When unstrained ZrAl3 (I4/mmm) is measured, the Debye temperature is 575 K (from elastic constants, from measured room-temperature elastic constants). With r²SCAN, we obtain for ZrAl3 (Pm-3m) (on the lattice of ZrIr3) an elastic-constant Debye temperature TD of 622.3 K.
Calculations on Sn2AuAg (#164) with PBEsol yield an elastic-constant Debye temperature TD of 175.7 K.
In the lab, SrMoO4 (I41/a) shows a Debye temperature of 252 K (scheelite, from elastic constants). Calculations on scheelite-type strontium molybdate (#88) with PBEsol yield an elastic-constant Debye temperature TD of 363.4 K.